First-principles data

We ran HISS on AlPtS2 in R-3m and found that its density of states within about 0.2 eV of the Fermi level is 0.212 states/eV per atom and its mean Fermi velocity is 6.161 10⁵ m/s.
We ran WC on L12 Fe3Ga (-0.75% uniaxial strain along [111]) and found that its density of states within about 0.2 eV of the Fermi level is 0.496 states/eV per atom, its mean Fermi velocity is 2.770 10⁵ m/s, its spin polarisation near the Fermi level is -20.15 % and its largest spin moment on one atom is 2.335 μB. Experiment gives unstrained Fe3Ga (Fm-3m) an ordered moment of 2.5 μB (for Fe).
We ran SOGGA on W5Cr4 in I4/mmm and found that its density of states within about 0.2 eV of the Fermi level is 0.570 states/eV per atom.
We ran HISS on TiPdIn in Cmcm and found that its density of states within about 0.2 eV of the Fermi level is 0.346 states/eV per atom, its spin polarisation near the Fermi level is 14.81 % and its largest spin moment on one atom is 0.872 μB.
We ran r2SCAN meta-GGA on Sr2WAgO6 in C2/m and found that its density of states within about 0.2 eV of the Fermi level is 0.296 states/eV per atom.
When BaNi in P63/mmc is calculated with HSE06 hybrid DFT, the density of states within about 0.2 eV of the Fermi level is 0.318 states/eV per atom, the shear modulus (Hill average) is 13.05 GPa, the Young's modulus (Hill average) is 34.75 GPa, the elastic constant C11 is 49.11 GPa, the elastic constant C12 is 29.10 GPa and the elastic constant C13 is 21.12 GPa.
We ran optB86b-vdW on C15 NbCo2 and found that its density of states within about 0.2 eV of the Fermi level is 1.602 states/eV per atom.
When Sc3GaO in Pm-3m is calculated with r2SCAN+D3(BJ)-ATM, the density of states within about 0.2 eV of the Fermi level is 0.578 states/eV per atom, the Drude plasma energy (mean over directions) is 3.671 eV and the resistivity times mean free path, ρλ (mean over directions) is 14.20 10⁻¹⁶ Ω m².
We ran r2SCAN+SOC on CaScCu2Pb2 in P-3m1 (+0.5% biaxial strain in the (0001) plane) and found that its density of states within about 0.2 eV of the Fermi level is 0.403 states/eV per atom and its mean in-plane stress, positive in tension is 0.577 GPa.
We ran BLYP on Sr4Au3Sb in I4/mmm and found that its density of states within about 0.2 eV of the Fermi level is 0.587 states/eV per atom.
When NaIr3B in P6/mmm is calculated with DFT-LDA, the density of states within about 0.2 eV of the Fermi level is 0.867 states/eV per atom.
We ran HSE06 hybrid DFT on VIr2Zn in P4/mmm and found that its density of states within about 0.2 eV of the Fermi level is 0.477 states/eV per atom and its mean Fermi velocity is 6.146 10⁵ m/s.